First-principles data

1. amorphous Sn31Ge28In22Ga19 oxide: r2SCAN+rVV10 (remark: a learned potential made the glass) harmonic vibrational heat capacity per unit mass at 500 K 0.495 kJ/(kg K), harmonic vibrational heat capacity per unit mass at 600 K 0.513 kJ/(kg K)
2. Bi₂GeO₅ (Cmc2₁), -3.6% [010] uniaxial strain: GGA-PBEsol volume 14.2 Å^3/atom; vs measured: unstrained Bi2GeO5 (Cmc21): volume 14.46 Å³/atom (diffraction)
3. Gd(CN₂)Cl (P2₁/m): r²SCAN enthalpy of formation -1.37 eV/atom
4. Pm3̄n Nb₃Pt (100)/I4₁/amd Mg₂NF (101) stack: r2SCAN+rVV10 minimum interfacial distance 1.99 angstrom, interfacial dipole energy 2.44 eV
5. TlCeNbO5 (C2/c): r²SCAN magnitude of e²qQ/h at the Nb site 8.37 MHz, Nb NQR frequency ν_NQR (highest line) 1.39 MHz
6. Sc3BiSb2 (C2/c): HSE06 theoretical Eg^SOC 0.00 eV
7. Sc₂ZrAg (Imm2): r²SCAN luminous transmittance T_lum for a 10 nm thin film 25 %, energy width ΔE of the hyperbolic window 0.00 eV, absorptive part ε2 of the interband dielectric function averaged from 800 to 2500 nm 43
8. Sr₆P₃F (Cmc2₁): r2SCAN+rVV10 enthalpy of formation -1.51 eV/atom
9. ZrFeCoSn (F4̄3m): r²SCAN per-atom electron population of the occupied Sn(5s) states 1.3, occupied Sn 5s band center relative to the Fermi level -8.77 eV, per-atom electron population of the occupied Sn(5p) states 3.1, occupied Sn 5p band center relative to the Fermi level -3.85 eV
10. PtGeF₆ (C2/m): r2SCAN+rVV10 and r2SCAN electron Fröhlich coupling constant 5.25, polaron binding energy for electrons 321 meV, Fröhlich electron-phonon coupling parameter for holes 8.69, mean longitudinal optical phonon energy 57 meV
11. IrOs₂Te₆ (Pnma): r²SCAN volume 23.8 Å^3/atom
12. CsSbClF3 (I-42m), (112) surface, ending in Cs over 2 Cl, from the bulk band edges: r²SCAN surface ionisation energy 5.61 eV
13. NbZnAl2 (P4/mmm): r²SCAN bulk modulus 135 GPa
14. Ba2CaTe3 (P-3m1): r2SCAN+rVV10 zz component of the Ba electric-field-gradient tensor in its principal axis system -1.40 ×10²¹ V/m², η of the EFG at Ba 0.00, magnitude of e²qQ/h at the Ba site 8.00 MHz, Ba NQR frequency ν_NQR (highest line) 4.00 MHz, zz component of the Ca electric-field-gradient tensor in its principal axis system 0.50 ×10²¹ V/m², η of the EFG at Ca 0.00
15. Gd5Y11O24 (P1), (01-1) surface, ending in Y3O3 over GdO3, from the bulk band edges: HSE06 conduction band minimum below the vacuum level 0.23 eV
16. BeCdGe₂As₄ (I4̄): r2SCAN with spin–orbit coupling (remark: The undoped crystal's own electrons and holes change the coefficient by 10 μV/K or more up to 10¹⁸ per cm³ at 600 K and up to 10¹⁹ at 900 K, and the second set's often at heavier doping and lower temperature too. Those values hang on the gap, and on giving electrons and holes the same relaxation time. r2SCAN usually makes a gap too narrow. HSE06 gives these bands a gap of 0.91 eV) relaxation-time-normalized electrical conductivity of the undoped crystal parallel to the a axis at room temperature 3e-05 ×10¹⁸ per Ω m s, relaxation-time-normalized electrical conductivity of the undoped crystal parallel to the a axis at 600 K 0.019 ×10¹⁸ per Ω m s, relaxation-time-normalized electrical conductivity of the undoped crystal parallel to the a axis at 900 K 0.24 ×10¹⁸ per Ω m s, c-axis electrical conductivity per relaxation time σ/τ of the undoped material at room temperature 2.2e-05 ×10¹⁸ per Ω m s, c-axis electrical conductivity per relaxation time σ/τ of the undoped material at 600 K 0.015 ×10¹⁸ per Ω m s, c-axis electrical conductivity per relaxation time σ/τ of the undoped material at 900 K 0.18 ×10¹⁸ per Ω m s
17. NaMnF₃ (Pnma): optB88-vdW bulk modulus 66 GPa
18. HgCoNpO6 (C2/c): r2SCAN+U formation energy relative to the convex hull 115 meV per atom, crystallographic density Dx 8.07 g/cm3
19. 4H-Ge: r2SCAN with spin–orbit coupling (remark: The undoped crystal's own electrons and holes change the coefficient by 10 μV/K or more up to 10¹⁸ per cm³ at 300 K, up to 10¹⁹ at 600 K and up to 10²⁰ at 900 K, and the second set's often at heavier doping and lower temperature too. Those values, of which some even have their sign reversed, hang on the gap, and on giving electrons and holes the same relaxation time. r2SCAN usually makes a gap too narrow) Seebeck coefficient S (undoped, DOS scattering, 300 K) -163 μV K⁻¹, Seebeck coefficient S (undoped, DOS scattering, 600 K) -169 μV K⁻¹, Seebeck coefficient S (undoped, DOS scattering, 900 K) -122 μV K⁻¹
20. ScSnSe₃ (Cmc2₁): r2SCAN with spin–orbit coupling (remark: The undoped crystal's own electrons and holes change the coefficient by 10 μV/K or more up to 10²¹ per cm³ at 300 K, up to 10²¹ at 600 K and up to 10²¹ at 900 K, and the second set's often at heavier doping and lower temperature too. Those values, of which some even have their sign reversed, hang on the overlap, and on giving electrons and holes the same relaxation time. r2SCAN can close a real gap. HSE06 gives these bands no gap) intrinsic carrier concentration ni at room temperature 1.7e+21 per cm³, intrinsic carrier concentration ni at T = 600 K 1.7e+21 per cm³, intrinsic carrier concentration ni at T = 900 K 1.7e+21 per cm³
21. Mg3NSb (Pm-3m), +1.6% biaxial strain in the (001) plane: GGA-PBEsol strain energy 4.176 meV per atom, average in-plane stress (tensile positive) 2.514 GPa
22. CrTiS₄ (P2/m): r2SCAN+rVV10 minimum Cr–S interatomic distance 2.37 angstrom, minimum Ti–S interatomic distance 2.39 angstrom
23. SrZnSi₂N₄ (I4̄): HSE06 theoretical electronic band gap 3.07 eV
24. Li₃MnPdO₆ (C2): r²SCAN enthalpy of formation -1.58 eV/atom
25. Sc₂WO₆ (P2/c): r2SCAN+U bulk modulus 187 GPa
26. Au₂AgZn (P4/mmm): r2SCAN+SOC (remark: doubtful: the cells may differ in a second way, such as a distortion that only some of them made, so their differences needn't come from the stated change) mean density of states in a window of roughly ±0.2 eV centred on EF 0.272 states/eV per atom, mean magnitude of the group velocity on the Fermi surface 10.07 10⁵ m/s
27. ZrSe₂ (R3̄m): HSE06 with spin–orbit coupling intrinsic Seebeck coefficient along the a axis at 600 K 17 μV K⁻¹, intrinsic Seebeck coefficient along the a axis at 900 K -40 μV K⁻¹, Seebeck coefficient Sc of the undoped material at 600 K -202 μV K⁻¹, Seebeck coefficient Sc of the undoped material at 900 K -65 μV K⁻¹
28. cinnabar CdTe (P3121): GGA-PBEsol bulk modulus 47 GPa; vs measured: CdTe (cubic ZnS type, F-43m): bulk modulus 42 GPa (mean cation polyhedral modulus, equals crystal's by symmetry)
29. Sc₄Ir₃Pt (P4/mmm): r²SCAN minimum Sc–Ir interatomic distance 2.78 angstrom, minimum Sc–Pt interatomic distance 2.83 angstrom
30. YAg₂Al₂ (P4/nmm): PET-OMAD-S (machine-learned potential) bulk modulus 88 GPa
31. Ti₃VAl₂C₂ (P3m1): r²SCAN absorptive part of the interband relative permittivity at 0.5 eV 49, absorptive part of the interband relative permittivity at 0.75 eV 32, absorptive part of the interband relative permittivity at 1 eV 28, absorptive part of the interband relative permittivity at 1.25 eV 25, absorptive part of the interband relative permittivity at 1.5 eV 20, absorptive part of the interband relative permittivity at 2 eV 15
32. C₂Cl₆ (Pnma): r2SCAN+rVV10 electron effective mass 2.40 m_e